Computed values

According to r²SCAN, Na2AgHgF8 (P-1) has a volume of 13.7 Å³ per atom.
At the MACE-MPA-0 (machine-learned potential) level, Cd3ZnTe4 (R3m) shows a volume of 35.0 Å³ per atom.
At the r²SCAN level, Y2NiAu (Amm2) shows a volume of 22.1 Å³ per atom.
According to HSE, LaNiAs2 (P4/nmm) (+1% biaxial strain in the (001) plane) has a volume of 20.6 Å³ per atom.
According to r²SCAN, SrPd2Ge (Pmmn) has a volume of 21.9 Å³ per atom.
According to PET-MAD-S 1.6 (machine-learned potential), Si (Ia-3) (under biaxial strain of -1% in the (111) plane) has a volume of 18.1 Å³ per atom. In experiments on unstrained Si (Ia-3), the volume is 18.26 Å³/atom (diffraction).
At the MACE-MPA-0 (machine-learned potential) level, Pb4CdSe5 (I4/mmm) shows a volume of 29.0 Å³ per atom.
According to GGA-PBEsol, In2SnS5 (P1) has a volume of 28.5 Å³ per atom.
At the GGA-PBEsol level, PdCo2Sn4 (R-3m) shows a volume of 18.5 Å³ per atom.
At the r²SCAN level, Fe4Ni4N (I4/mmm) shows a volume of 10.7 Å³ per atom.
At the EAM (force field) level, Pt2Pd5 (C2/m) (under biaxial strain of -1% in the (001) plane) shows a volume of 14.5 Å³ per atom.
According to r²SCAN, KNa13LaTcSi4O20 (P1) has a volume of 13.4 Å³ per atom.
According to r²SCAN, AgCrTiS4 (P2/m) has a volume of 18.9 Å³ per atom.
At the r²SCAN level, CaIn7 (Fm-3m) shows a volume of 26.2 Å³ per atom.
At the r²SCAN level, Sr2Pd6AlP (R-3m) shows a volume of 20.3 Å³ per atom.
According to r²SCAN+rVV10, AgGa5Te8 (P-42m) has a volume of 30.7 Å³ per atom.
At the HSE06+D3 level, Mn2Al3Si3O11(OH)3 (P21/m) (remark: D3 may have made this false) shows a volume of 8.9 Å³ per atom. In the lab, it shows a volume of 9.33 Å³/atom (diffraction).
At the r²SCAN+rVV10 level, AgAl(AsO4)F (C2/c) shows a volume of 11.3 Å³ per atom.
According to r²SCAN, Nb2BC (Cmcm) has a volume of 11.5 Å³ per atom.
According to r²SCAN, Sr2PtCu (R3m) has a volume of 32.1 Å³ per atom.
According to r²SCAN, FeNiRh2 (I-4m2) has a volume of 12.8 Å³ per atom.
At the GGA-PBEsol level, La3YO8 (Cm) shows a volume of 14.4 Å³ per atom.
According to r²SCAN, BaPt2Au (R-3m) has a volume of 25.4 Å³ per atom.
According to PET-OMAD-S (machine-learned potential), Pb4SSe2Te (C2/m) has a volume of 28.9 Å³ per atom.
According to LDA, SrLaNS (R3m) has a volume of 21.3 Å³ per atom.
At the r²SCAN level, quadruple perovskite LaCu3Ru4O12 shows a volume of 10.4 Å³ per atom.
According to r²SCAN, Co2PdPt4Cu (P4mm) has a volume of 13.8 Å³ per atom.
At the r²SCAN level, Li2CuHgF8 (C2/m) shows a volume of 11.7 Å³ per atom.
At the HISS level, BaSrHf2O6 (Imm2) shows a volume of 14.0 Å³ per atom.
At the r²SCAN+U level, Bi5V2O12 (C2) shows a volume of 14.2 Å³ per atom.
At the r²SCAN+rVV10 level, Ga3B3N4As2 (Amm2) shows a volume of 14.0 Å³ per atom.
At the r²SCAN level, Sr5SeS3Te (Cm) shows a volume of 30.3 Å³ per atom.